When a (11-20)-oriented surface of SrAlGe (space group No. 187) (6.4 Å slab) is calculated with DFT (PBEsol) (remark: doubtful), the density of states within about 0.2 eV of the Fermi energy is 0.424 states/eV per atom.
We ran r²SCAN+rVV10 on KReN2 (space group R-3m) and found that its theoretical density is 8.85 g/cc and its energy of cohesion is 5.00 eV atom⁻¹.
When BaAg<sub>2</sub>CuTe<sub>3</sub> (space group No. 6) is calculated with r2SCAN meta-GGA, the theoretical density is 6.80 g/cc, the energy of cohesion is 3.20 eV atom⁻¹ and the Fermi-level density of states is 0.162 per eV per atom.
We ran r2SCAN meta-GGA on NaCl-type scandium monosulphide (under biaxial strain of +1% in the (111) plane) and found that its V/N is 17.8 Å^3/atom. Experimentally, unstrained ScS (Fm-3m) has a volume of 17.23 Å³/atom (diffraction).
When CsVBr<sub>3</sub> (space group No. 194) is calculated with LDA+U, the maximum atom-resolved spin moment is 2.547 μ_B. In the lab, it shows an ordered moment of 1.87 μB (for V, neutron diffraction).
We ran HSE06 with spin-orbit coupling on TlPt<sub>2</sub>S<sub>3</sub> (space group No. 186) and found that its calculated E<sub>gap</sub> is 1.49 eV.
When Pa<sub>2</sub>SiSe (space group No. 166) is calculated with r2SCAN meta-GGA, the V/N is 23.9 Å^3/atom.
We ran rev-vdW-DF2 on Sn2(BF4)Cl3 (space group P31m) and found that its calculated minimum vertical gap between the valence and conduction bands is 2.78 eV.
When CoRuAl<sub>2</sub> (space group No. 123) (1:1 superlattice) is calculated with DFT (PBE), the density of states within about 0.4 eV of the Fermi energy is 0.564 states/eV per atom.
When Nb<sub>2</sub>IrAl<sub>3</sub> (space group No. 194) is calculated with r2SCAN meta-GGA, the calculated E<sub>gap</sub> is 0.00 eV.
When CdCl2-type nickel(IV) oxide is calculated with r2SCAN meta-GGA, the heat of formation is -0.89 eV atom⁻¹.
We ran r²SCAN's bands fitted to HSE06's (with spin-orbit coupling) on CuGaSeS (space group No. 24) and found that its E<sub>g</sub> of the adopted band structure in HSE06 with spin-orbit interaction is 1.72 eV.
When the (11-20) surface of AlB2-type ScB2 (space group P6/mmm) (9.4 Å film) is calculated with AM05 (remark: doubtful), the density of states within about 0.2 eV of the Fermi energy is 0.433 states/eV per atom.
We ran r2SCAN meta-GGA on LaFe<sub>2</sub>Ge<sub>2</sub> (space group No. 139) and found that its maximum on-site magnetic moment is 2.86 μ_B, its volume magnetization μ<sub>0M</sub> is 0.69 T, its abs(P(E<sub>F</sub>)) is 41 % and its energy of the lowest non-ferromagnetic order relative to the ferromagnetic state is 12 meV per magnetic atom.
We ran MACE-MPA-0 (machine-learned potential) on TaNb<sub>3</sub>C<sub>4</sub> (space group No. 65) (under biaxial strain of -1% in the (001) plane) and found that its V/N is 11.2 Å^3/atom.
When CSi<sub>3</sub> (space group No. 115) is calculated with DFT (PBEsol), the density of states within about 0.2 eV of the Fermi energy is 0.152 states/eV per atom and the mean Fermi speed is 4.035 10⁵ m/s.
When Nb<sub>2</sub>Te<sub>3</sub> (space group No. 12) is calculated with r²SCAN+rVV10, the heat of formation is -0.54 eV atom⁻¹.
When europium dihydride (EuH<sub>2</sub>) (space group No. 62) (U: 6.0) is calculated with r²SCAN+U, the V (r2SCAN+U) is 14.10 Å^3/atom, the r2SCAN+U nearest-neighbour exchange constant (J > 0 ferromagnetic) is 2.12 meV, the summed Heisenberg exchange of a single magnetic site in r2SCAN+U is 2.8 meV and the Curie–Weiss temperature from r2SCAN+U is 14 K. In experiments on it, the volume is 14.20 Å³/atom (diffraction) and the Curie-Weiss temperature is 25 K (polycrystal, inverse susceptibility).
We ran DFT (PBE) on Na3NbS4 (space group I-43m) and found that its V/N is 23.4 Å^3/atom.
When Tl<sub>3</sub>InMo<sub>2</sub>O<sub>8</sub> (space group No. 1) is calculated with r²SCAN+rVV10, the net magnetic moment μ is 0.00 μ_B/atom.
We ran r2SCAN meta-GGA on a (100) surface slab of HfTi<sub>2</sub> (thickness ≈ 7 Å, indexed as {111} in the underlying cubic cell, Nb substituted for the outermost Ti) and found that its density of states within about 0.2 eV of the Fermi energy is 1.416 states/eV per atom.
When ZrNbSi (space group Pnma) is calculated with r2SCAN meta-GGA, the net magnetic moment μ is 0.00 μ_B/atom.
When BaRh<sub>2</sub>B<sub>2</sub> (space group No. 139) is calculated with r2SCAN meta-GGA, the theoretical density is 6.93 g/cc, the decomposition energy ΔE<sub>d</sub> (compound minus competing phases) is -60 meV atom⁻¹, the energy of cohesion is 5.64 eV atom⁻¹ and the Fermi-level density of states is 0.22 per eV per atom.
When Ti2Os3Si (space group P-3m1) is calculated with r2SCAN meta-GGA, the theoretical density is 13.84 g/cc, the decomposition energy ΔE<sub>d</sub> (compound minus competing phases) is -2 meV atom⁻¹ and the energy of cohesion is 7.14 eV atom⁻¹.
When chalcopyrite CdGeP2 (space group I-42d) is calculated with r2SCAN meta-GGA, the theoretical density is 4.57 g/cc, the decomposition energy ΔE<sub>d</sub> (compound minus competing phases) is -18 meV atom⁻¹ and the energy of cohesion is 3.10 eV atom⁻¹. In the lab, it shows a density of 4.48 g/cm³ (chalcopyrite).
When Heusler YAu<sub>2</sub>In is calculated with r2SCAN meta-GGA, the net magnetic moment μ is 0.00 μ_B/atom.
When Li<sub>14</sub>Si<sub>3</sub>O<sub>13</sub> (space group No. 2) is calculated with r2SCAN meta-GGA, the theoretical density is 2.38 g/cc, the decomposition energy ΔE<sub>d</sub> (compound minus competing phases) is 31 meV atom⁻¹ and the energy of cohesion is 4.90 eV atom⁻¹.
When B<sub>2</sub>AlN<sub>3</sub> (space group No. 156) is calculated with MACE-MPA-0 (machine-learned potential), the V/N is 7.4 Å^3/atom.
When SrMoS<sub>4</sub> (space group No. 88) is calculated with DFT (PBE), the hole effective mass (harmonic mean over directions) is 1.335 m_0.
When palladium thiophosphate (Pd<sub>3</sub>P<sub>2</sub>S<sub>8</sub>) (space group No. 164) is calculated with DFT (PBE), the V/N is 26.7 Å^3/atom. In the lab, it shows a volume of 22.54 Å³/atom (diffraction).
When a freestanding sheet of TaSSe (two stacked monolayers, same orientation, selenium over hollow sites) is calculated with PBE+D3(BJ), the density of states within about 0.2 eV of the Fermi energy is 0.791 states/eV per atom and the adhesion energy between the two layers is 0.549 J/m^2.
We ran r2SCAN meta-GGA on Zr<sub>2</sub>B<sub>2</sub>C (space group No. 166) and found that its heat of formation is -1.00 eV atom⁻¹.